Simulation summary

[r2SCAN meta-GGA] Ta3W [P2/m]: plasma frequency = 7.18 eV, rms band velocity at the Fermi level = 5.97 ×10⁵ m/s, resistivity–mean free path product (ρλ) = 6.09 ×10⁻¹⁶ Ω m², smallest principal plasma frequency = 6.64 eV, maximum plasma frequency = 7.98 eV, ρ × λ (best axis) = 4.94 ×10⁻¹⁶ Ω m²
[r2SCAN+D3(BJ)-ATM] C14H22CuN4 [P-1], at 1 GPa: volume per atom = 7.6 Å^3/atom; vs measured: C14H22CuN4 (P-1) at ambient pressure: volume 8.91 Å³/atom (173 K, diffraction)
[HSE06 hybrid DFT] Fr2LiCr3F12 [R-3m]: computed VBM–CBM gap = 4.80 eV
[r2SCAN+U] LiFeV(P2O7)2 [P1]: magnetic moment at the Fe site = 4.07 Bohr magnetons, magnetic moment at the V site = 0.82 Bohr magnetons
[HSE06 hybrid DFT] Er3Sb5O12 [I-43m] (remark: 4f levels left out): computed VBM–CBM gap = 4.22 eV
[r2SCAN+rVV10] C21H25NO6 [P1]: stiffness coefficient c24 = 4.1 GPa, stiffness coefficient c25 = -0.3 GPa, stiffness coefficient c26 = -2.1 GPa, stiffness coefficient c34 = 1.6 GPa, stiffness coefficient c35 = -0.5 GPa, stiffness coefficient c36 = -1.5 GPa
[vdW-DF-cx] PtCoO2 delafossite, +2.4% biaxial strain in the (0001) plane, other dimensions held: average Fermi velocity = 5.425 10⁵ m/s, strain energy = 17.82 meV atom⁻¹, average in-plane stress (σxx + σyy)/2 (tensile > 0) = 11.44 GPa
[HSE06 hybrid DFT] RbTlGeOS2 [C2/m]: computed smallest direct band-gap energy Eg,dir = 3.41 eV, computed SOC-corrected band gap = 3.13 eV, computed minimum vertical band gap in the presence of SOC = 3.24 eV